DFT results

At the PBEsol+DMFT level, Ag2CoCu2 (I4/mmm, No. 139) (+2% equibiaxial strain in (001), other strain components zero) shows an electronic specific heat coefficient of 57.55 mJ/(mol K²). According to PBEsol+DMFT, Fe3V (Pm-3m, No. 221) (+0.5% [111] uniaxial strain) has an electronic specific heat coefficient of 47.32 mJ/(mol K²). According to PBEsol+DMFT, Y2Co4Si3P (P4mm) (+1% uniaxial strain along [110]) has an electronic specific heat coefficient of 25.27 mJ/(mol K²). At the PBEsol+DMFT level, Cu3Au-type InNi3 (+2% [110] uniaxial strain) shows an electronic specific heat coefficient of 27.152 mJ/(mol K²). As measured, InNi3 (P63/mmc) has a Sommerfeld coefficient of 51.6 mJ/(mol K²) (with the phonons' share taken from Ni₃Sn, at a low temperature, from the heat capacity, on a sintered polycrystal).